Simulation summary

We ran r²SCAN+rVV10 on cubic FeNi₃(110)/orthorhombic lanthanum yttrium oxide (001) (remark: this method failed a lab check: work of separation) and found that its work of separation is 2.15 J/m². When Ni on Zn's site in ZnTe (F-43m) (in the growth that favours it most) is calculated with r²SCAN+rVV10 with HSE06 band edges, the formation energy with Fermi level at valence band top (charge +2) is 1.55 eV, the formation energy with Fermi level at valence band top (charge +1) is 0.86 eV, the formation energy with Fermi level at valence band top (charge 0) is 0.63 eV, the formation energy with Fermi level at valence band top (charge -1) is 1.76 eV and the formation energy with Fermi level at valence band top (charge -2) is 3.93 eV. When Cs2TeCl4Br2 (I4/mmm) is calculated with DFT-PBEsol, the theoretical band gap is 2.16 eV. When CuInSTe (R3m) is calculated with r²SCAN + spin-orbit coupling (remark: The undoped crystal's own electrons and holes change the coefficient by 10 μV/K or more up to 10²¹ per cm³ at 300 K, up to 10²¹ at 600 K and up to 10²¹ at 900 K, and the second set's often at heavier doping and lower temperature too. Those values, of which some even have their sign reversed, hang on the overlap, and on giving electrons and holes the same relaxation time. r2SCAN can close a real gap. HSE06 gives these bands no gap), the undoped carriers of each sign (300 K) is 3.6e+20 per cm³, the undoped carriers of each sign (600 K) is 4.3e+20 per cm³ and the undoped carriers of each sign (900 K) is 5.4e+20 per cm³. We ran PET-OMAD-S (machine-learned potential) on Al₄TaZr (F4̄3m) and found that its longitudinal speed of sound in a polycrystal is 6.158 km/s, its transverse speed of sound in a polycrystal is 3.771 km/s and its elastic Debye temperature is 489.1 K. We ran DFT-r2SCAN on BaSr2SnO5 (Immm) and found that its hole mass (along b) is 0.79 m_e, its hole mass (along c) is 8.9 m_e and its hole mass (along a) is 14 m_e. When Cu₃PS₄ (I4̄2m) is calculated with DFT-r2SCAN, the nearest neighbours (P–S) is 2.09 Å and the nearest neighbours (Cu–S) is 2.27 Å. We ran DFT-r2SCAN on Ni₅Te (P6̄2m) and found that its field gradient Vzz (Te) is 1.74 ×10²¹ V/m² and its field gradient's asymmetry (Te) is 0.00. When Ag₂MnNiO₄ (P2/m) is calculated with r²SCAN+U, the rms displacement at 298 K (Ag, a) is 0.097 Å, the rms displacement at 298 K (Ag, b) is 0.094 Å, the rms displacement at 298 K (Ag, c) is 0.075 Å, the rms displacement at 298 K (Ni, a) is 0.065 Å, the rms displacement at 298 K (Ni, b) is 0.066 Å and the rms displacement at 298 K (Ni, c) is 0.079 Å. When Sb-121 Mossbauer data on Ba₄InO₈Sb (Cmmm) is calculated with DFT-r2SCAN, the isomer shift against InSb (Sb) is 7.85 mm/s, the quadrupole coupling (Sb) is 1.13 mm/s, the field gradient Vzz (Sb) is -2.59 ×10²¹ V/m² and the field gradient's asymmetry (Sb) is 0.17. When Ca₃PbSe₄ (Imma) is calculated with DFT-HSE06, the energy of formation is -1.80 eV/atom. When the (111) surface of SrCa5O6 (C2/m) (ending in Ca2O2 over SrCaO2) is calculated with DFT-r2SCAN, the filled surface states above valence top is 0.15 eV, the empty surface states below conduction bottom is 0.79 eV and the tensile surface stress averaged over directions is 0.7 N/m. We ran r²SCAN+rVV10 on hexagonal titanium(101̄0)/cubic aluminum phosphide (110), fit 3 (remark: this method failed a lab check: work of separation) and found that its work of separation is 3.04 J/m². We ran DFT-HSE06 on Ti3Au4Sn4 (I-42m) and found that its theoretical band gap is 0.60 eV. When Ni₃Pt₇ (P1̄) is calculated with DFT-r2SCAN, the volume is 14.2 Å³/atom. When CoCr₃Te₆ (P3̄1m) (double counting: fixed, kelvin: 600) is calculated with r²SCAN+DMFT at 600 K with a fixed double counting, paramagnetic, the paramagnet's gap by DMFT is 0.0 eV, the paramagnet's largest lasting local moment along one axis by DMFT is 3.37 μB and the largest instantaneous local moment along one axis by DMFT is 3.60 μB. When KNpF6 (Fm-3m) is calculated with DFT-r2SCAN, the sizes of spin moments (with spin-orbit coupling, Np) is 1.65 μB and the net spin moment (with spin-orbit coupling) is 1.89 μB per formula unit. When InPS₃Se (P1) is calculated with r²SCAN and r²SCAN+rVV10 (remark: signs depend on the cell's orientation), the Pockels coefficient (r42) is -3.55 pm/V, the Pockels coefficient (r43) is 1.21 pm/V, the Pockels coefficient (r32) is 1.16 pm/V, the Pockels coefficient (r22) is 1.16 pm/V, the Pockels coefficient (r11) is 0.98 pm/V and the Pockels coefficient (r53) is 0.59 pm/V. When ordered Zr₀.₅Ti₀.₅O₂ (C2/m) is calculated with DFT-HSE06, the theoretical band gap is 4.74 eV. As measured, Zr0.5Ti0.5O2 (alloy, Pbcn) has a band gap of 3.65 eV (diffuse reflectance at room temperature). When CuGeNiZn₂ (P2/m) (1 + 1 superlattice) is calculated with HSE12s, the density of states within about 0.4 eV of the Fermi level is 0.212 states/eV per atom. When S₆Sc₄Sr (Cmcm) is calculated with DFT-r2SCAN, the field gradient Vzz (Sr) is 5.61 ×10²¹ V/m², the field gradient's asymmetry (Sr) is 0.09, the quadrupole coupling size (Sr) is 41.4 MHz and the highest NQR line (Sr) is 6.90 MHz. We ran r²SCAN + spin-orbit coupling on NbO₂ (I4₁/a) (remark: The undoped crystal's own electrons and holes change the coefficient by 10 μV/K or more up to 10¹⁹ per cm³ at 600 K and up to 10²⁰ at 900 K, and the second set's often at heavier doping and lower temperature too. Those values, of which some even have their sign reversed, hang on the gap, and on giving electrons and holes the same relaxation time. r2SCAN usually makes a gap too narrow. HSE06 gives these bands a gap of 1.27 eV) and found that its undoped Seebeck coefficient (300 K) is -584 μV/K, its undoped Seebeck coefficient (600 K) is -363 μV/K and its undoped Seebeck coefficient (900 K) is -282 μV/K. When Cl₈NaNb₃ (R3̄m) is calculated with DFT-r2SCAN, the elastic constant (C11) is 82.9 GPa, the elastic constant (C12) is 27.0 GPa, the elastic constant (C13) is 8.4 GPa, the elastic constant (C33) is 25.6 GPa, the elastic constant (C44) is 7.0 GPa and the elastic constant (C14) is -1.7 GPa. We ran r²SCAN+rVV10 on PbSe₄Sr₃ (I4/mmm) and found that its volume is 30.0 Å³/atom.